DFT results

In experiments on Cs2WS4 (Pnma), the volume is 33.20 Å³/atom (170 K, diffraction). Calculations on orthorhombic cesium tetrathiotungstate (Pnma, #62) with r2SCAN+rVV10 yield a mean atomic volume of 33 Å^3/atom. Calculations on CaAg2Al (Pnma) with r2SCAN yield a plasma frequency of 3.32 eV, an rms electron group velocity at E_F of 5.26 ×10⁵ m/s, a ρλ of 25.8 ×10⁻¹⁶ Ω m², a minimum plasma energy ħω_p of 2.23 eV, a largest principal plasma frequency of 4.21 eV and a ρλ product along the best axis of 17.4 ×10⁻¹⁶ Ω m². Calculations on orthorhombic MgNi12B5 (Immm, #71) with r2SCAN yield a reflectivity (450 nm) of 56 %, a reflectivity (550 nm) of 58 %, a reflectivity (633 nm) of 60 % and a reflectivity (650 nm) of 61 %. With r2SCAN, we obtain for Ba7SiN6 (Pbcn) a ΔH_f of -0.8 eV atom⁻¹.